Calculated properties

BaEuF4 (space group P21/m, #11) by r2SCAN, quasi-harmonic to first order, at constant pressure, with the electrons' part, if any → heat capacity at constant pressure at 300 K by r2SCAN 144.6 J/(mol K)
strontium zinc oxide (SrZnO2) (space group Pnma, #62) by r2SCAN → volume at 300 K 13.94 Å³/atom, density at 300 K 5.51 g/cm³, static bulk modulus 103 GPa, bulk modulus at 0 K 101 GPa, bulk modulus at 300 K 99 GPa, heat capacity at constant pressure at 300 K 86.4 J/(mol K) [lab value: volume = 13.90 Å³/atom (diffraction)]
TaNb2N3 (space group P31m, #157) by PBEsol+DMFT → electronic heat capacity coefficient γ 3.720 mJ/(mol K²)
MgAg3Sn2 (space group Cmcm) by r2SCAN → energy above hull 118 meV/atom, cohesive energy 2.78 eV/atom, states at Fermi level 0.32 per eV per atom, unenhanced Sommerfeld coefficient 4.50 mJ/(mol K²), density 7.62 g/cm³, formation energy with spin-orbit coupling 0.032 eV/atom
Au5Sb (space group C2/m, #12) by r2SCAN → energy above hull 91 meV/atom, cohesive energy 3.20 eV/atom, states at Fermi level 0.29 per eV per atom, unenhanced Sommerfeld coefficient 4.02 mJ/(mol K²), density 16.28 g/cm³, formation energy with spin-orbit coupling 0.088 eV/atom
chi-WCo3, ε_[0001] = -2%, uniaxial by PBEsol+DMFT → electronic heat capacity coefficient γ 16.400 mJ/(mol K²)
Na2LaIrO6 (space group P21/c, #14) by r2SCAN → energy above hull 85 meV/atom, cohesive energy 4.79 eV/atom, states at Fermi level 0.34 per eV per atom, unenhanced Sommerfeld coefficient 8.1 mJ/(mol K²), density 5.84 g/cm³, formation energy with spin-orbit coupling -1.776 eV/atom
Co5InGa4 (space group P4/mmm) by r2SCAN → energy above hull 50 meV/atom, cohesive energy 3.84 eV/atom, states at Fermi level 0.26 per eV per atom, unenhanced Sommerfeld coefficient 6.0 mJ/(mol K²), density 9.23 g/cm³
Mg2RhSi2 (space group C2/m, #12) by r2SCAN → energy above hull 11 meV/atom, cohesive energy 4.14 eV/atom, states at Fermi level 0.26 per eV per atom, unenhanced Sommerfeld coefficient 3.10 mJ/(mol K²), density 4.14 g/cm³
Mg15Fe (space group P-6m2, #187) by r2SCAN → energy above hull 75 meV/atom, cohesive energy 1.82 eV/atom, states at Fermi level 0.47 per eV per atom, unenhanced Sommerfeld coefficient 17.9 mJ/(mol K²), density 2.02 g/cm³
RuIrCuSi (space group F-43m) by r2SCAN → energy above hull 84 meV/atom, cohesive energy 5.81 eV/atom, states at Fermi level 1.06 per eV per atom, unenhanced Sommerfeld coefficient 9.96 mJ/(mol K²), density 12.73 g/cm³, formation energy with spin-orbit coupling -0.302 eV/atom
Ca3NF3 (space group Pm-3m, #221) by PET-OMAD-S (machine-learned potential) → lowest optical phonon at the zone centre (negative if imaginary) 147.5 cm⁻¹, mean linear thermal expansion coefficient at 300 K 13.01 10⁻⁶/K, mean Grüneisen parameter at 300 K 1.320, heat capacity at constant pressure at 300 K 154.56 J/(mol K), entropy at 298.15 K 167.16 J/(mol K)